Computed values

According to r2SCAN+rVV10 with HSE06 band edges, NiAl(110) bonded to HfO2(110) (polar orthorhombic hafnia type) has a Schottky barrier to the conduction band of 2.29 eV.
According to DFT-PBEsol, ordered Mg0.2Cd0.8O (space group I-4) has a lowest optical phonon frequency at Γ (imaginary shown as negative) of 77.19 cm⁻¹.
At the r2SCAN+U level, Mg2FeF6 (space group P4_2/mnm) shows a ΘCW of -0.56 K.
At the r2SCAN+U level, CaLa2Cr2Ti2O12 (space group C2) shows a bulk modulus B of 190 GPa.
At the r2SCAN+U level, FeSnSbO6 (space group P-31c) shows a Vzz(Fe) of 0.36 ×10²¹ V/m², a quadrupole asymmetry parameter for iron of 0.00, a Vzz(Sn) of 6.59 ×10²¹ V/m², a quadrupole asymmetry parameter for tin of 0.00, a Vzz(Sb) of 4.71 ×10²¹ V/m² and a quadrupole asymmetry parameter for antimony of 0.00.
According to HISS, TiIr (space group Cmcm) has an average volume per atom of 14.6 Å³ per atom. When TiIr (P4/mmm) is measured, the volume is 15.21 Å³/atom (diffraction).
According to r2SCAN + spin-orbit coupling, Ba4In6O13 (space group Iba2) (remark: The undoped crystal's own electrons and holes change the coefficient by 10 μV/K or more up to 10¹⁸ per cm³ at 900 K, and the second set's often at heavier doping and lower temperature too. Those values hang on the gap, and on giving electrons and holes the same relaxation time. r2SCAN usually makes a gap too narrow. HSE06 gives these bands a gap of 1.65 eV) has an a-axis Seebeck coefficient αa (undoped, T = 600 K) of -159 μV K⁻¹, an a-axis Seebeck coefficient αa (undoped, T = 900 K) of -110 μV K⁻¹, a thermopower S (undoped, b direction, 600 K) of -854 μV K⁻¹, a thermopower S (undoped, b direction, 900 K) of -612 μV K⁻¹, a thermopower S (undoped, c direction, 600 K) of -99 μV K⁻¹ and a thermopower S (undoped, c direction, 900 K) of -60 μV K⁻¹.
At the DFT-r2SCAN level, Ni5Cu2Ga2 (space group C2/m) shows a real part of the dielectric constant at a wavelength of 633 nm of -8.8 and an imaginary part of the dielectric function at 633 nm of 17.
According to r2SCAN+rVV10, SrCuPS4 (space group I-4) has an energy above the convex hull of 114 meV/atom, a cohesive energy of 4.06 eV/atom and a mass per unit volume of 3.07 g cm⁻³.
According to DFT-r2SCAN, La3Mg4Ir4 (space group Immm) has a perceptual lightness L* of 81, a CIELAB a* (+ red, − green) of 1, a CIE b* of 3 and a C* (CIELAB color) of 3.
According to DFT-HSE06, the nitrogen self-interstitial in GaAl2N3 (space group Cc) has a (+2/+1) defect level above the top of the valence band of 0.38 eV, a (+2/+1) defect level below the bottom of the conduction band of 4.19 eV, a (+1/0) defect level above the top of the valence band of 2.19 eV, a (+1/0) defect level below the bottom of the conduction band of 2.37 eV, a (0/-1) defect level above the top of the valence band of 2.90 eV and a (0/-1) defect level below the bottom of the conduction band of 1.67 eV.
According to DFT-PBEsol, the (11-20) face of ruthenium monoboride (RuB) (space group P-6m2) (8.5 Å thick) has a surface formation energy of 3.41 J m-2.